Reported measurements

Researchers measured CeSn3 (Pm-3m, 4 atoms per cell, powder, 293 K, X-ray diffraction) and found that its unit cell volume is 105 Å³.

When C7H9Cl4Hg2NO (P-1, Z = 2, 150 K, diffraction) is measured, the unit cell volume is 662 Å³.